DFT results

Formula & Space group & System & Functional & Remark & Result & experiment \\
\hline
W2TiN4 & Pnnm, No. 58 & - & r2SCAN & - & density ρ 10.61 g/cm3; formation energy with respect to competing phases -76 meV/atom; cohesive energy per atom 6.71 eV atom⁻¹; N(E_F) 0.06 per eV per atom & - \\
Cu3Nb & Pmmn, No. 59 & - & r2SCAN & - & plasma frequency ω_p 3.25 eV; rms band velocity at the Fermi level 4.27 ×10⁵ m/s; ρ_0λ product 20.6 ×10⁻¹⁶ Ω m²; minimum plasma frequency 2.49 eV; maximum Drude plasma frequency 3.86 eV; ρ_0λ along the best axis 15.2 ×10⁻¹⁶ Ω m² & - \\
CuKTeSe3 & P21/m, No. 11 & - & r2SCAN+rVV10 & - & real dielectric function ε_1(633 nm) 16; ε_2 at 633 nm 9.7 & - \\
PtPd5 & Cmmm, No. 65 & - & r2SCAN + spin-orbit coupling & - & spin contribution to the magnetization 0.33 T & - \\
BiTeSe4 & P2/m, No. 10 & - & rev-vdW-DF2 & - & calculated E_gap 0.00 eV & - \\
Al5Pt3Y & Pnma, No. 62 & - & r2SCAN & - & mean atomic volume 17.0 Å^3/atom & - \\
yttrium tetraboride & P4/mbm, No. 127 & - & r2SCAN & - & resistivity–mean free path product along the worst axis 40.2 ×10⁻¹⁶ Ω m² & - \\
TlPdYb & P-62m, No. 189 & - & r2SCAN & - & interband ε_2 at 3 eV 9.5; interband ε_2 at 5 eV 5.1 & - \\
Zn2YSi2 & C2/m, No. 12 & lattice fixed to that of YAl2Si2 & r2SCAN & - & calculated E_gap 0.00 eV & - \\
Al3Cu2NiZr2Y & Amm2, No. 38 & - & r2SCAN & - & resistivity–mean free path product along the worst axis 21.7 ×10⁻¹⁶ Ω m² & - \\
Pt2S3 & R-3m & - & r2SCAN+rVV10 & - & shear modulus 39 GPa; E 95 GPa & - \\
CaNbB2O6 & R-3, No. 148 & - & r2SCAN & - & bulk/shear modulus ratio 2.50; longitudinal wave velocity 7.18 km/s; transverse speed of sound 3.66 km/s; average sound speed v_avg 4.11 km/s; Debye temperature θ_D 548 K; lower limit of lattice thermal conductivity 1.6 W m⁻¹ K⁻¹ & - \\
Mo2Ti2N3 & I4/mmm, No. 139 & - & PBEsol & - & lowest zone-center optical phonon frequency (negative if imaginary) 133.0 cm⁻¹; phonon-induced electrical resistivity parallel to the basal plane at room temperature 21.17 μΩ cm; ρ_ph(300 K) along c 16.11 μΩ cm; dimensionless electron–phonon coupling λ_el-ph 0.554; electron MFP at room temperature 5.296 nm & - \\
Pb2Y2O7 & Fd-3m & - & r2SCAN & - & B_0 158 GPa & - \\
MnSr2Ge2O7 melilite & - & S_O defect (site 2 of 3), 1 of 28 replaced & r2SCAN & - & total spin moment per cell 20 μB; max. atomic spin moment m_s 4.202 μB & - \\
PbCo3C4O12 & R32, No. 155 & - & r2SCAN+U & - & net magnetization 0.15 μB/atom & - \\
Zn3FeCr8Se16 & R3m & - & r2SCAN & - & mean Bader charge on zinc atoms 0.84 e; mean Bader charge on iron atoms 0.98 e; mean Bader charge on chromium atoms 1.28 e; mean Bader charge on selenium atoms -0.86 e & - \\
MgAl0.5Rh1.5O4 & Fd-3m, No. 227 & disordered solid solution & r2SCAN & - & mixing enthalpy -3.2 meV/atom; interaction parameter Ω -0.060 eV per shared site; density ρ 5.67 g/cm3; relative excess volume V^E/V_Vegard 0.0 % & - \\
BaAuSb & P63/mmc & - & r2SCAN+rVV10 & - & E_form -1.06 eV atom⁻¹ & - \\
powellite (calcium molybdenum oxide) & - & - & r2SCAN & - & E_form -2.75 eV atom⁻¹ & formation enthalpy = -369.5 kcal/mol (298 K) \\
IrBa4O6 & R-3c, No. 167 & - & r2SCAN & - & energy above hull (E_hull) 0.0 meV/atom; cohesive energy per atom 5.32 eV atom⁻¹; density ρ 7.25 g/cm3; SOC-corrected formation energy -2.396 eV atom⁻¹ & - \\
CuBiLa2S5 & Pnma, No. 62 & - & r2SCAN & - & single-axis rms displacement u_rms (La, 298 K) 0.090 angstrom; single-axis rms displacement u_rms (Bi, 298 K) 0.098 angstrom; single-axis rms displacement u_rms (Cu, 298 K) 0.144 angstrom; single-axis rms displacement u_rms (S, 298 K) 0.097 angstrom & - \\
Cu4Pd & I4/m, No. 87 & uniaxial strain ε = +1.5% along [001] & PBEsol & - & lowest zone-center optical phonon frequency (negative if imaginary) 149.2 cm⁻¹ & - \\
Pd2OF3 & Pm, No. 6 & - & r2SCAN & - & resistivity–mean free path product along the worst axis 216 ×10⁻¹⁶ Ω m² & - \\
amorphous 71.8TiO2-28.2Nb2O5 (mol%) & - & - & r2SCAN+rVV10 & a learned potential made the glass & minimum thermal conductivity κ_min at room temperature from the Cahill model 1.0 W m⁻¹ K⁻¹; Cahill–Pohl κ_min in the high-temperature limit 1.1 W m⁻¹ K⁻¹; speed of sound (longitudinal) 5.42 km/s; transverse sound speed c_T 2.87 km/s & - \\
SnHg2Se4 & I-4, No. 82 & - & r2SCAN+rVV10 & - & electron mass m* in the basal (ab) plane 0.082 m_0; electron mass parallel to the c-axis 0.10 m_0 & - \\
C14H4S12 & P-1, No. 2 & - & rVV10 & - & mean atomic volume 15.1 Å^3/atom & volume = 15.67 Å³/atom (292 K, diffraction) \\
amorphous 78HfO2-22BaO (mol%) & - & - & r2SCAN+rVV10 & a learned potential made the glass; this method failed its lab check; its conductivities tend to be low & 100 K thermal conductivity by the Allen-Feldman (AF) method 0.361 W m⁻¹ K⁻¹; 150 K thermal conductivity by the Allen-Feldman (AF) method 0.476 W m⁻¹ K⁻¹; 200 K thermal conductivity by the Allen-Feldman (AF) method 0.561 W m⁻¹ K⁻¹; 250 K thermal conductivity by the Allen-Feldman (AF) method 0.623 W m⁻¹ K⁻¹; 400 K thermal conductivity by the Allen-Feldman (AF) method 0.723 W m⁻¹ K⁻¹; 500 K thermal conductivity by the Allen-Feldman (AF) method 0.753 W m⁻¹ K⁻¹ & - \\
barium aluminum niobate & Fm-3m, No. 225 & V_O defect & r2SCAN with HSE06 band edges & - & zero-phonon line for hole capture in charge state +1 3.22 eV; structural relaxation energy after a defect of charge +1 captures a hole 0.85 eV; average phonon energy ⟨ħω⟩ for hole trapping at a defect of charge +1 64 meV; lower bound on the HR factor for hole capture at charge +1 13.3; classical activation energy for non-radiative capture of a hole by the defect with charge +1 1.66 eV; peak emission energy E_em for hole capture at charge +1 (if radiative) 2.37 eV & - \\
Ru2RhO6 & P42/mnm, No. 136 & - & r2SCAN & - & mean atomic volume 10.4 Å^3/atom & - \\
AlInMgS4 & Imma, No. 74 & - & r2SCAN + spin-orbit coupling & - & valence-band spin splitting 0.00 meV; k-linear spin-splitting coefficient of the valence band 0.00 eV Å; spin splitting Δ_CB 0.00 meV; spin-splitting strength α in the conduction band 0.00 eV Å & - \\
Pd2LaB2C & I4/mmm, No. 139 & - & r2SCAN, harmonic & - & r2SCAN-calculated lowest optical vibrational frequency at Γ (minus sign for imaginary modes) 107 cm⁻¹; highest Γ-point phonon frequency without LO-TO splitting (r2SCAN) 1325 cm⁻¹; DFT (r2SCAN) frequency of the lowest-lying period-doubling lattice mode (imaginary taken as negative) 75 cm⁻¹; largest imaginary phonon frequency (r2SCAN, given as negative, 0 if none) 0 cm⁻¹; r²SCAN maximum phonon frequency ω_max 1325 cm⁻¹; r²SCAN mean phonon frequency 330 cm⁻¹ & - \\